GaGe2Sb in I-42d (at 1.5 GPa) was studied in MACE-MPA-0 (machine-learned potential), where its average volume per atom equals 25.9 Å³ per atom.

Cs₂CdZnSc₂Se₃S₃ in Amm2, No. 38 was studied in r2SCAN, where its average volume per atom equals 27.6 Å³ per atom.

Within r2SCANh, MgInGaO₄ in R3m, No. 160 is found to have an average volume per atom of 11.5 Å³ per atom.

Zr₃S₂Se₂Te₂ in P3̄m1, No. 164 was studied in rev-vdW-DF2, where its average volume per atom equals 25.9 Å³ per atom.

Hf₃InC in Pm3̄m, No. 221 was studied in r2SCAN, where its average volume per atom equals 18.2 Å³ per atom.

BaAg₃Cd₂ in P6/mmm, No. 191 was studied in r2SCAN, where its average volume per atom equals 24.1 Å³ per atom.

Ca2Co3Zn in R-3m was studied in HSE06 (remark: doubtful), where its average volume per atom equals 18.6 Å³ per atom.

CaLa₂GeO in P4/mmm, No. 123 was studied in r2SCAN, where its average volume per atom equals 23.5 Å³ per atom.

Within r2SCAN, Sr₂Ga₂O₅ in C2/m, No. 12 is found to have an average volume per atom of 13.5 Å³ per atom.

Mn₂FeSi in Pmmm, No. 47 was studied in r2SCAN, where its average volume per atom equals 12.1 Å³ per atom.

Within r2SCAN, Mg₅Ag in P6̄2m, No. 189 is found to have an average volume per atom of 20.6 Å³ per atom.

Within HSE06+D3(BJ), C2N2S2Se in Pnma (at 1 GPa) is found to have an average volume per atom of 17.9 Å³ per atom. As measured, C2N2S2Se (Pnma) at ambient pressure has a volume of 20.37 Å³/atom (diffraction).

Within r2SCAN+rVV10, Ca₂RhAl in R3m, No. 160 is found to have an average volume per atom of 28.4 Å³ per atom.

CsCePdCl₆ in C2, No. 5 was studied in r2SCAN+U, where its average volume per atom equals 34.1 Å³ per atom.

Within r2SCAN+rVV10, Rb₃YAc₂Se₆ in C2/m, No. 12 is found to have an average volume per atom of 34.0 Å³ per atom.

Within OFR2, LaNiO2 in P4/mmm is found to have an average volume per atom of 12.8 Å³ per atom.

KNaCuBr₃ in P2₁/m, No. 11 was studied in r2SCAN+rVV10, where its average volume per atom equals 27.6 Å³ per atom.

Ni₂CuAl in Fmmm, No. 69 was studied in PBEsol, where its average volume per atom equals 11.2 Å³ per atom.

Within SevenNet-0 (machine-learned potential), NbCrMo₄ in Cmmm, No. 65 is found to have an average volume per atom of 15.7 Å³ per atom.

K₂Ni(CO₃)₂·4H₂O in P2₁/c, No. 14 was studied in r2SCAN+U+rVV10, where its average volume per atom equals 9.8 Å³ per atom. Measurements on it find a volume of 10.17 Å³/atom (293 K, diffraction).

WV5N3 in P3m1 was studied in HSE06, where its average volume per atom equals 10.5 Å³ per atom.

Within PET-OMAD-S (machine-learned potential), Sr₃Ga₂SnPb in Imm2, No. 44 is found to have an average volume per atom of 30.5 Å³ per atom.

Ga₅N₃As₂ in C2, No. 5 was studied in HSE06, where its average volume per atom equals 15.1 Å³ per atom.

Within r2SCAN+rVV10, Al₂SiTe in I4̄2d, No. 122 is found to have an average volume per atom of 26.2 Å³ per atom.